Computed values

When orthorhombic copper metasilicate (CuSiO3) (Pmma) (-1.5% strain applied along the [010] axis) is calculated with PBEsol+DMFT (remark: not the ground state), the largest lasting moment of a d shell in the paramagnet is 0.853 μB and the largest instantaneous moment of a d shell is 0.935 μB.
When Si(110) covered by Pt2Si, with B segregation is calculated with r2SCAN with HSE06 band edges (remark: this method failed its lab check), the electron barrier is 0.92 eV and the hole barrier is 0.20 eV.
When tetragonal Ba2TcSe4 (I4/mmm) is calculated with PET-OMAD-S (machine-learned potential), the volume is 27.1 Å³/atom.
When a (110) slab of cubic YPdNiIn (F-43m) (4.6 Å slab) is calculated with r2SCAN+rVV10, the density of states within about 0.2 eV of the Fermi level is 0.532 states/eV per atom.
We ran r2SCAN+rVV10 on tetragonal Y4ScTe5 (I4/mmm) and found that its bulk modulus is 67 GPa.
When orthorhombic BaZn4Ga2 (Cmmm) is calculated with r2SCAN meta-GGA, the mean Bader charge (Ba) is 1.18 e, the mean Bader charge (Zn) is -0.09 e and the mean Bader charge (Ga) is -0.41 e.
When CaNiCoF6 (P42nm) is calculated with r2SCAN+U, the mean on site force constant (Ca) is 175 N/m, the mean on site force constant (Ni) is 217 N/m, the mean on site force constant (Co) is 193 N/m and the mean on site force constant (F) is 108 N/m.
We ran DFT (PBEsol) on GdTaO4 (P2/c) and found that its highest polar longitudinal frequency is 810 cm-1.
In the lab, PbTiO3 (P4mm) shows a formation enthalpy of -1195 kJ/mol (298 K). When rhombohedral lead titanate (PbTiO3) (R-3c) is calculated with r2SCAN meta-GGA, the energy of formation is -2.56 eV/atom.
We ran r2SCAN meta-GGA on a (100) slab of tetragonal La5Sn3 (I4/mcm) (terminated by La over Sn) and found that its tensile surface stress averaged over directions is 0.6 N/m.
We ran r2SCAN meta-GGA on a (02-21) slab of rhombohedral Li2(BH4)(NH2) (R-3) (terminated by H over 2 H, from the bulk band edges) and found that its surface electron affinity is 1.37 eV.
We ran r2SCAN, harmonic on CoRu3 (P63/mmc) and found that its lowest optical phonon at Γ (negative if imaginary) by r2SCAN is 124 cm⁻¹, its highest phonon at Γ without the LO shift by r2SCAN is 269 cm⁻¹, its lowest phonon among the waves that double the cell (negative if imaginary) by r2SCAN is 104 cm⁻¹, its most imaginary phonon (negative, or 0 if there is none) by r2SCAN is 0 cm⁻¹, its top of the phonon spectrum by r2SCAN is 290 cm⁻¹ and its mean phonon frequency by r2SCAN is 196 cm⁻¹.
We ran PET-OMat-S (machine-learned potential) on tetragonal V4Co5P5 (I-4) and found that its shear modulus (Hill average) is 81.70 GPa, its Young's modulus (Hill average) is 212.7 GPa, its elastic constant C11 is 274.4 GPa, its elastic constant C12 is 127.8 GPa, its elastic constant C13 is 131.8 GPa and its elastic constant C33 is 277.9 GPa.
When amorphous Ge15Sb12Se47Te26 is calculated with r2SCAN+rVV10 (remark: a learned potential made the glass), the harmonic heat capacity (100 K) is 0.194 J/(g K), the harmonic heat capacity (150 K) is 0.224 J/(g K), the harmonic heat capacity (200 K) is 0.238 J/(g K), the harmonic heat capacity (250 K) is 0.245 J/(g K), the harmonic heat capacity (300 K) is 0.250 J/(g K) and the harmonic heat capacity (400 K) is 0.254 J/(g K).
When Cs3Sb2Cl9 (P-3m1) is measured, the optical gap is 2.96 eV (powder, absorption edge). When trigonal cesium antimony chloride (P-3m1) is calculated with HSE06 hybrid DFT, the calculated band gap is 2.90 eV.
When Co2NbTe6 (P63/mmc) is calculated with r2SCAN meta-GGA (remark: the magnetic order is undecided), the net moment is 0.08 μB/atom.
We ran r2SCAN+rVV10 shifted to the HSE06 gap on orthorhombic Fr2P2S6 (Immm) and found that its onset of direct absorption at 1 per μm is 3.20 eV, its calculated onset above band gap is 0.22 eV, its onset of direct absorption at 10 per μm is 3.65 eV, its direct absorption at 589 nm is 0.00 per μm and its efficiency of an ideal solar cell 0.5 μm thick by direct absorption is 2.8 %.
As measured, BPO4 (I-4) has a volume of 10.38 Å³/atom (diffraction). When cristobalite-like boron phosphate is calculated with HSEsol, the volume is 10.5 Å³/atom.
When monoclinic TlBS3 (P21/c) is calculated with r2SCAN meta-GGA, the density is 4.68 g/cm³, the energy above competing phases is 8 meV/atom and the cohesive energy is 3.88 eV/atom.
When orthorhombic Ti2Nb3B6 (Cmmm) is calculated with r2SCAN meta-GGA, the interband ε2 (3 eV) is 16 and the interband ε2 (5 eV) is 12.
When tetragonal Ca2PdPt3Ga4 (P-4m2) is calculated with r2SCAN meta-GGA, the states at Fermi level with spin-orbit coupling is 0.45 per eV per atom.
When substitutional Hf on the Y site in orthorhombic YCuO3 (Pnma) (1 out of 8) is calculated with r2SCAN meta-GGA, the lattice constant a is 6.167 Å, the lattice constant b is 6.974 Å, the lattice constant c is 5.160 Å, the mean distance from the doped site to its 8 nearest neighbours is 2.241 Å and the change in volume per atom is -1.393 %.
When a defect pair of Li at an interstitial site and substitutional Ca on the Hf site in monoclinic hafnium oxide is calculated with r2SCAN meta-GGA (remark: the host may rearrange around Ca_Hf–Li_i(+1)), the transition level above valence band (+1/-1) is 0.09 eV.
When holes in CdSiAsP (I212121) is calculated with r2SCAN+SOC, the highest power factor over relaxation time (with a coefficient of at least 100 microvolt per K, 300 K) is 18 ×10¹⁰ W/(m K² s).
We ran HSE06 hybrid DFT on holes in monoclinic terbium oxyhydroxide and found that its highest power factor over relaxation time (300 K) is 8.3 ×10¹⁰ W/(m K² s), its highest power factor over relaxation time (600 K) is 20 ×10¹⁰ W/(m K² s) and its highest power factor over relaxation time (900 K) is 39 ×10¹⁰ W/(m K² s).
When orthorhombic Cs2AgAuTiS4 (C222) (P = 2 GPa) is calculated with PBEsol+DMFT, the largest lasting moment of a d shell in the paramagnet is 0.000 μB and the largest instantaneous moment of a d shell is 1.501 μB.
We ran r2SCAN+U on MnFe(PO4)2 (Pmn21) and found that its Neel temperature is 58 K, its mean field temperature is 140 K, its Curie Weiss temperature is -150 K, its magnon bandwidth is 19 meV, its fastest magnon speed is 4.9 km/s and its slowest magnon speed is 2.2 km/s.
When electrons in the conduction band of monoclinic RbBe2F5 (C2) is calculated with HSE06+SOC, the highest power factor over relaxation time (300 K) is 3.2 ×10¹⁰ W/(m K² s), the highest power factor over relaxation time (600 K) is 9.0 ×10¹⁰ W/(m K² s) and the highest power factor over relaxation time (900 K) is 16 ×10¹⁰ W/(m K² s).
When tetragonal Tm2Re3Si5 (P4/mnc) is calculated with r2SCAN meta-GGA, the resistivity times mean free path along worst axis is 73.3 ×10⁻¹⁶ Ω m².
We ran r2SCAN meta-GGA on γ-Ge3N4 (Fd-3m) and found that its bulk over shear modulus is 1.36, its longitudinal sound speed is 8.64 km/s, its transverse sound speed is 5.26 km/s, its mean sound speed is 5.81 km/s, its Debye temperature is 806 K and its minimum lattice thermal conductivity is 2.3 W/(m K).
We ran r2SCAN meta-GGA on rhombohedral GdBiTe3 (R3m) and found that its net moment is 0.00 μB/atom.
When InSb3STe5 (Cm) is calculated with rVV10, the lowest optical phonon at the zone centre (negative if imaginary) is 31.50 cm⁻¹.